Experimental results

- VN (Fm-3m, Z = 4, 293 K): unit cell volume (lab-measured) 70.75 Å³
- Sr2GaTaO6 (I4/m, Z = 2, 295 K, neutron powder diffraction): unit cell volume (lab-measured) 245.4 Å³